{"formula": "rhombohedral AgBiSe₂", "sg": "R3̄m", "xc": "r²SCAN", "mean atomic volume [Å^3/atom]": 24.9, "expt.": "volume = 24.77 Å³/atom (diffraction)"}
{"formula": "BiBrCl₆", "sg": "C2", "xc": "vdW-DF3-opt2", "ΔE_f [eV per atom]": -0.57}
{"formula": "Sc₄FeOsTl₂", "sg": "P4/mmm", "xc": "r²SCAN", "mass density [g/cm^3]": 8.80, "ΔE vs. competing phases [meV per atom]": 56, "E_coh per atom [eV per atom]": 4.47, "N(E_F) [per eV per atom]": 0.50}
{"formula": "TaFe3", "sg": "P3m1", "xc": "r²SCAN", "mean atomic volume [Å^3/atom]": 13.2}
{"formula": "ordered Ga₀.₂₅In₀.₇₅N", "sg": "P4̄3m", "xc": "SevenNet-l3i5 (machine-learned potential)", "remark": "without LO-TO splitting", "highest Γ-point phonon frequency [cm^-1]": 583}
{"formula": "KBeSb", "sg": "P6₃/mmc", "xc": "GGA-PBEsol", "frequency of the most intense infrared-active mode [cm^-1]": 503, "IR intensity of the strongest mode [km/mol per formula unit]": 636, "ΣI_IR/V (all modes) [km/mol per Å³]": 9.44, "IR intensity ratio I_max/ΣI [%]": 83, "highest zone-centre vibrational wavenumber excluding the longitudinal-optical (LO) shift [cm^-1]": 503}
{"formula": "MgIr₈", "sg": "I4/mmm", "xc": "GGA-PBEsol", "ΔE_f [eV per atom]": -0.02}
{"formula": "AlB2-type MoB₂", "case": "at 15 GPa", "xc": "GGA-PBEsol", "elastic stiffness constant C13 [GPa]": 303.2, "elastic stiffness constant C33 [GPa]": 471.8, "elastic stiffness constant C44 [GPa]": 199.9, "Poisson's ratio (Hill)": 0.284, "polycrystalline longitudinal elastic wave velocity v_l [km/s]": 8.993, "transverse acoustic velocity v_T in polycrystalline form [km/s]": 4.942}
{"formula": "CoP₂O₆", "sg": "I4₁22", "xc": "GGA-PBE", "mean atomic volume [Å^3/atom]": 28.4, "expt.": "CoP2O6 (C2/c): volume = 11.84 Å³/atom (diffraction)"}
{"formula": "GdPt₆Tl", "sg": "Fm3̄m", "xc": "r²SCAN", "mass density [g/cm^3]": 18.56, "ΔE vs. competing phases [meV per atom]": 100, "E_coh per atom [eV per atom]": 5.52, "N(E_F) [per eV per atom]": 0.77}
{"formula": "Li₂AgAl", "sg": "F4̄3m", "xc": "GGA-PBEsol", "cell length a [Å]": 6.225, "mass density [g/cm^3]": 4.095, "average distance from each atom to its closest neighbor [Å]": 2.696, "expt.": "a = 6.35 Å"}
{"formula": "cubic Na₃PS₄", "xc": "r²SCAN+rVV10", "remark": "without LO-TO splitting", "highest Γ-point phonon frequency [cm^-1]": 523, "expt.": "Na3PS4 (P-421c): highest zone-centre phonon = 570 cm⁻¹ (powder, 100 K, Raman)"}